compound	symmetry	system	observed	method	volume per atom [Å3/atom]
Ra₃Mn₂O₈	R3̄m	-	-	r²SCAN+U	16.7
TiCo₂PtAl₂	Amm2	-	-	DFT (r2SCAN)	13.1
Rb₂KTmF₆	C2/m	-	-	DFT (r2SCAN)	19.3
CsLiCdS₂	P3m1	-	-	DFT (PBEsol)	25.3
Ir₈As₂₃P	Pm	-	-	DFT (r2SCAN)	19.2
InAl₃P₃Bi	P3m1	at 1.5 GPa	-	DFT (PBEsol)	23.6
RbNa₉Pt₁₄Cu₅Au	C2/m	-	-	DFT (PBEsol)	17.1
vacancy-ordered double perovskite Cs₂SnBr₆	Fm3̄m	-	-	mBEEF	38.9
Mg₂HgN₂	C2/m	-	-	DFT (PBEsol)	14.7
BeHgZnS3	Imm2	-	-	DFT (r2SCAN)	19.6
C2H6O6	P21/c	at 3 GPa	C2H6O6 (P21/c) at ambient pressure: volume = 8.83 Å³/atom (100 K, diffraction)	optPBE-vdW	7.6
La2Pd2S5	P42/m	-	-	r²SCAN+rVV10	22.1
Cd₂Pb₂PSb₃	C2	-	-	DFT (r2SCAN)	34.0
KCuO	I4/mmm	-	volume = 19.82 Å³/atom (diffraction)	DFT (PBEsol)	19.4
Ca₃Ir₄Si₄	Immm	-	Ca3Ir4Si4 (I-43m): volume = 18.55 Å³/atom (diffraction)	DFT (r2SCAN)	18.5
Ti₃Co₂	P4/mmm	-	-	DFT (r2SCAN)	14.1
PdNiGe	P4/nmm	+1% uniaxial strain along [001]	-	DFT (r2SCAN)	13.5
Cs₂CdSnSe₄	C2/c	-	-	r²SCAN+rVV10	35.5
TiNb₃CN₃	P3m1	-	-	DFT (PBEsol)	10.5
TiV₆Mo₂	C2/m	-	-	DFT (r2SCAN)	14.2
VMoTeSe₃	P3m1	-	-	r²SCAN+rVV10	21.8
AsSb	P63mc	-	AsSb (R-3m): volume = 25.35 Å³/atom (diffraction)	r²SCAN+D3(BJ)	31.3
V₅Pd	P4/mmm	-	-	DFT (r2SCAN)	13.6
C₇H₅N₃S₆	P1̄	-	-	rVV10	13.6